Computed values

| Crystal | Space group | Case | Functional | Remark | Result | experiment |
|---|---|---|---|---|---|---|
| C3IN | P2_1/m, #11 | - | rVV10 | - | lowest optical phonon frequency at Γ (imaginary shown as negative) 33.56 1/cm | - |
| CaB12H12 | C2/c | holes | r²SCAN + SOC | The holes are so heavy that they may hop rather than move in bands, which the calculation assumes | S (300 K, doping 1e+18 cm⁻³) 730 μV K⁻¹; S (300 K, doping 1e+19 cm⁻³) 532 μV K⁻¹; S (300 K, doping 1e+20 cm⁻³) 335 μV K⁻¹; S (300 K, doping 1e+21 cm⁻³) 148 μV K⁻¹ | - |
| Ag2HgSiSe3Te | Cm, #8 | -1.5% biaxial strain in the (010) plane | DFT-LDA | doubtful: the gap is so narrow that the bands may be crossed or inverted | calculated E_g 0.02 eV | - |
| MgPd4Au4 | I4/mmm, #139 | - | r²SCAN | - | volume per atom 16.1 Å3/atom | - |
| CrPt12In3 | P4/mmm, #123 | - | r²SCAN | - | N(E_F) with SOC 0.75 per eV per atom | - |
| C4H7InO5 | Cmcm, #63 | electron carriers | HSE06 + SOC | - | S (300 K, doping 1e+18 cm⁻³) -465 μV K⁻¹; S (300 K, doping 1e+19 cm⁻³) -270 μV K⁻¹; S (300 K, doping 1e+20 cm⁻³) -104 μV K⁻¹; S (300 K, doping 1e+21 cm⁻³) -24 μV K⁻¹ | - |
| Rb3SnBiSb2 | Cm, #8 | - | HSE | - | calculated E_g 0.06 eV | - |
| K2LiAg3V2O8 | P-4, #81 | - | GGA-PBEsol | - | volume per atom 14.3 Å3/atom | - |
| Lu2NiMnO6 | P21/c | - | r²SCAN+U | - | incompressibility 201 GPa | - |
| Zn2SiO4 | I-42m | holes | HSE06 + SOC | - | maximum power factor per unit relaxation time (PF/τ) at 300 K 11 ×10¹⁰ W/(m K² s); maximum power factor per unit relaxation time (PF/τ) at 600 K 27 ×10¹⁰ W/(m K² s); maximum power factor per unit relaxation time (PF/τ) at 900 K 39 ×10¹⁰ W/(m K² s) | - |
| Pnma Co2Si(100) on P21/m Zn3Mo2O9(10-2) | - | - | r²SCAN+rVV10 | - | shortest film–substrate distance 1.86 Å; potential step due to the interface dipole -1.00 eV | - |
| Zr2PtS4Se2 | P3m1, #156 | - | HSE06+D3(BJ) | - | c13 17.97 GPa; c33 54.81 GPa; c44 21.44 GPa; Poisson's ratio (Voigt–Reuss–Hill average) 0.214 | - |
| LiNi2AtO6 | R3, #146 | - | r²SCAN+U | - | electron DOS mass m_de 0.45 mₑ; N_c at 300 K 7.6e+18 cm^-3; energy separation to the next conduction band of the same spin 3.21 eV; exchange splitting between the conduction band minima of the two spin channels 0.02 eV; m_h* 10 mₑ; hole density-of-states effective mass 14 mₑ | - |
| CaMg5Sn6 | Immm, #71 | - | r²SCAN | - | distance between the nearest magnesium and tin atoms 3.11 Å; distance between the nearest calcium and tin atoms 3.24 Å | - |
| Hf2FeAu | P4/mmm | - | r²SCAN | - | resistivity–mean free path product along the worst axis 28.8 ×10⁻¹⁶ Ω m² | - |
| amorphous Cu63N16Ti14Ni7 | - | - | r²SCAN | a learned potential made the glass; the alloy has partly unmixed; some cells are partly ordered | specific heat capacity in the harmonic approximation at 100 K 0.249 J/g·K; specific heat capacity in the harmonic approximation at 150 K 0.325 J/g·K; specific heat capacity in the harmonic approximation at 200 K 0.370 J/g·K; specific heat capacity in the harmonic approximation at 250 K 0.397 J/g·K; specific heat capacity in the harmonic approximation at 300 K 0.415 J/g·K; specific heat capacity in the harmonic approximation at 400 K 0.436 J/g·K | - |
| ThSnI6 | P-31c, #163 | substitutional zirconium on the thorium site (ZrTh), 1 in 4 | GGA-PBEsol | - | calculated width of the largest electronic gap close to E_F 1.106 eV; calculated HOMO-LUMO energy gap ΔE_HL 1.106 eV | - |
| Li3Y3MnS8 | R-3m | - | r²SCAN | - | electron effective mass 0.94 mₑ | - |
| Pm-3m VIr3(100) on Pm-3m Cu3Au(100), fit 2 | - | - | r²SCAN+rVV10 | - | work of separation (WoS) 5.42 J/m2; shortest film–substrate distance 2.63 Å; contact potential V_c 0.671 eV | - |
| Rb3NaCe3Se8 | R-3m, #166 | - | r²SCAN+rVV10 | - | ΔE_hull 73 meV per atom; E_coh 4.24 eV per atom; ρ 4.49 g/cm³ | - |
| Ba5Mg4In4 | P-1, #2 | neutral barium vacancy (VBa) (4-fold site), 26-atom cell, from the pure elements | GGA-PBEsol | - | energy of formation 1.11 eV | - |
| BaGeO3 | P-62m | - | r²SCAN | - | B/G ratio 2.17; longitudinal acoustic velocity 4.41 km s⁻¹; shear wave velocity 2.36 km s⁻¹; average acoustic velocity 2.63 km s⁻¹; Debye temperature 299 K; amorphous limit of the lattice thermal conductivity 0.74 W/(m K) | - |
| WSi2N4 on MoS2 | - | - | r²SCAN+rVV10 with HSE06 band edges | - | conduction band offset of WSi2N4 with respect to MoS2 1.19 eV | - |
| Au3TaSe4 | P-43m | - | PET-MAD-S 1.6 (machine-learned potential) | without LO-TO splitting | highest optical phonon frequency at Γ 256 1/cm | - |
| FrTcF6 | R-3m, #166 | - | r²SCAN | - | zz component of the Fr electric-field-gradient tensor in its principal axis system 8.20 ×10²¹ V/m²; asymmetry parameter of the electric field gradient at Fr 0.20; zz component of the Tc electric-field-gradient tensor in its principal axis system 19.5 ×10²¹ V/m²; asymmetry parameter of the electric field gradient at Tc 0.08; modulus of the technetium nuclear quadrupole coupling e²Qq/h 60.8 MHz; highest Tc NQR frequency 10.1 MHz | - |
| Hf4Bi5Sb3 | Fmm2, #42 | - | BLYP | doubtful: it includes the strain energy of another functional's geometry | excess enthalpy over a mechanical mixture of P4/nmm HfSb2 and P4/nmm HfBi2 5.717 meV per atom | - |
| MnCo2Zn | P4/mmm, #123 | - | r²SCAN | - | ⟨ε_2^inter⟩ (800–2500 nm) 36 | - |
| Na2PuGeS4 | P2/m, #10 | - | r²SCAN shifted to the HSE06 gap | - | refractive index in the long-wavelength limit 2.85; ε_∞ 8.13; refractive index n (λ = 589 nm) 2.58; zero-frequency electronic birefringence Δn(0) 0.740; birefringence value (Δn) at λ = 589 nm 0.282; absorption threshold for vertical transitions at α = 1 μm⁻¹ 1.05 eV | - |
| CuAu-ordered InAlAs2 | P-4m2 | at 300 K | r²SCAN+rVV10 | - | phonon thermal conductivity (κ_ph) 25 W/(m K); lattice contribution to thermal conductivity in the isotopically pure limit 25 W/(m K); lattice thermal conductivity at a grain size of 100 nm 9.9 W/(m K); lattice heat diffusivity 16 mm²/s; constant-volume heat capacity 1.51 MJ/(m³ K); heat-capacity-weighted anharmonic linewidth (% of frequency) 0.47 | - |
| RbCdPdBr6 | C2, #5 | - | r²SCAN+rVV10 | - | ΔE_hull 88 meV per atom; E_coh 2.63 eV per atom; ρ 4.26 g/cm³ | - |
| PtGeS | Pca2_1, #29 | electron carriers | r²SCAN + SOC | The undoped crystal's own electrons and holes change the coefficient by 10 μV/K or more up to 10¹⁸ per cm³ at 900 K, and the second set's often at heavier doping and lower temperature too. Those values hang on the gap, and on giving electrons and holes the same relaxation time. r2SCAN usually makes a gap too narrow. HSE06 gives these bands a gap of 1.39 eV | (PF/τ)_max (600 K, abs(S) ≥ 100 μV/K) 27 ×10¹⁰ W/(m K² s) | - |
| chalcopyrite-type zinc germanium phosphide | - | - | vdW-DF2 | - | volume per atom 22.1 Å3/atom | volume 20.05 Å³/atom (diffraction) |